With r²SCAN, we obtain for InPd3Si4 (space group C2/m) an E_f of -0.33 eV/atom.
Calculations on WYBa2O6 (space group P4_2/m) with r2SCAN+U yield an E_f of -3.16 eV/atom.
With r2SCAN+rVV10, we obtain for ScKGe2Cl8 (space group P-1) an E_f of -1.67 eV/atom.
Calculations on FeCo4Pd (space group P3m1) with r²SCAN yield an E_f of 0.07 eV/atom.
Calculations on GaAlSc4N2 (space group P-6m2) with HSE06 yield an E_f of -1.28 eV/atom.
Calculations on La2SiC (space group P1) with r²SCAN yield an E_f of -0.55 eV/atom.
With r²SCAN, we obtain for RhPtBa2N2 (space group Pmmm) an E_f of -0.69 eV/atom.
Calculations on InRuSc (space group Cmcm) with r²SCAN yield an E_f of -0.49 eV/atom.
With WC, we obtain for HgCd4S2Te3 (space group Cm) (remark: doubtful: it includes the strain energy of another functional's geometry) an E_f of -0.37 eV/atom.
With r²SCAN, we obtain for HgPt4Eu (space group F-43m) an E_f of -0.69 eV/atom.
With AM05, we obtain for copper hydride (space group P6_3mc) an E_f of 0.13 eV/atom. In experiments on CuH (P63mc), the formation enthalpy is 21 kJ/mol, or 0.109 eV/atom (298 K, standard heat of formation).
With r2SCAN+rVV10, we obtain for Ga3GeSbAs2 (space group Imm2) an E_f of -0.27 eV/atom.
Calculations on GaY (space group Cmcm) with r2SCAN0 yield an E_f of -0.80 eV/atom. As measured, it has a formation enthalpy of -140 kJ/mol (powder, high-temperature direct synthesis calorimetry).
With MS2, we obtain for CuZr2P2 (space group P6_3/mmc) (remark: doubtful: it includes the strain energy of another functional's geometry) an E_f of -1.08 eV/atom.
With r²SCAN, we obtain for Ca2SnPF3 (space group P-3m1) an E_f of -2.93 eV/atom.
Calculations on Sn4Rh4La3 (space group Immm) with r²SCAN yield an E_f of -0.84 eV/atom.
Calculations on InCo2Nd2 (space group Cmmm) with r²SCAN yield an E_f of -0.26 eV/atom.
Calculations on Ag3PtTi8 (space group P4/mmm) with r²SCAN yield an E_f of -0.21 eV/atom.
With r²SCAN, we obtain for Ir2YK3O9 (space group P6_3/mmc) an E_f of -1.71 eV/atom.
With r²SCAN, we obtain for WNbSrO6 (space group Pnma) an E_f of -2.84 eV/atom.
Calculations on Nb2IrPd (space group P4/mmm) with HSE06 (remark: doubtful: it includes the strain energy of another functional's geometry) yield an E_f of -0.55 eV/atom.
Calculations on Zn7Se3Te4 (space group R3m) with r²SCAN yield an E_f of -0.66 eV/atom.
With r2SCAN+rVV10, we obtain for K2MgHfTe4 (space group P2/m) an E_f of -1.14 eV/atom.
Calculations on C14H8Cd3N10S6 (space group P-1) with r2SCAN+rVV10 yield an E_f of 0.03 eV/atom.